r²SCAN run on Fe2Zr3Si4 (space group C2/m, #12) finished: maximum spin moment within an atomic sphere = 1.58 Bohr magnetons
r²SCAN run on V8Hf3Sc (space group Cm, #8) finished: maximum spin moment within an atomic sphere = 1.87 Bohr magnetons
r²SCAN run on AlGaRh2Fe2Zr2 (space group P-4m2, #115) finished: maximum spin moment within an atomic sphere = 2.50 Bohr magnetons, average spin splitting within 1 eV below the valence band maximum = 0.105 eV, mean spin-splitting energy over the first 1 eV of the unoccupied bands = 0.11 eV, highest degree of spin polarisation of an electric current = 28 %, stabilization energy of the best altermagnetic state over the best competing magnetic state = 54 meV per magnetic atom
r²SCAN run on Zr2AgTeO8 (space group C2/m, #12) finished: maximum spin moment within an atomic sphere = 0.44 Bohr magnetons
r2SCAN+U run on Pd2FeF8 (space group C2/m, #12) finished: maximum spin moment within an atomic sphere = 4.05 Bohr magnetons
r²SCAN run on Gd2(C2O4)(HPO3)2·4H2O (space group P-1, #2) finished: maximum spin moment within an atomic sphere = 6.88 Bohr magnetons
r²SCAN run on CoIr2 (space group Pnma) finished: maximum spin moment within an atomic sphere = 1.93 Bohr magnetons, stabilization energy of the best altermagnetic state over the best competing magnetic state = -17 meV per magnetic atom
r²SCAN run on Cu2Mn2Ca3Sb4 (space group P-3m1, #164) finished: maximum spin moment within an atomic sphere = 4.22 Bohr magnetons
r²SCAN run on Ir4MnY2P3 (space group P-4m2, #115) finished: maximum spin moment within an atomic sphere = 3.10 Bohr magnetons
r2SCAN+U run on VTiKF6 (space group C2/c, #15) finished: maximum spin moment within an atomic sphere = 2.27 Bohr magnetons
r²SCAN run on MnNaP (space group P4/nmm, #129) finished: maximum spin moment within an atomic sphere = 3.76 Bohr magnetons; vs measured: ordered moment = 3.63 μB (for Mn, at 15 K, by neutron diffraction)
r²SCAN run on V12PtSn3 (space group Pmmm) finished: maximum spin moment within an atomic sphere = 1.32 Bohr magnetons, stabilization energy of the best altermagnetic state over the best competing magnetic state = -14 meV per magnetic atom
r²SCAN run on Mn2CrV8 (space group C2/m, #12) finished: maximum spin moment within an atomic sphere = 2.45 Bohr magnetons
r²SCAN run on AuMnTi2 (space group P4/mmm, #123) finished: maximum spin moment within an atomic sphere = 3.41 Bohr magnetons
r²SCAN run on Ir12Fe3V (space group P4/mmm, #123) finished: maximum spin moment within an atomic sphere = 3.26 Bohr magnetons
r²SCAN run on RuMnSrAs2 (space group I-4m2, #119) finished: maximum spin moment within an atomic sphere = 3.44 Bohr magnetons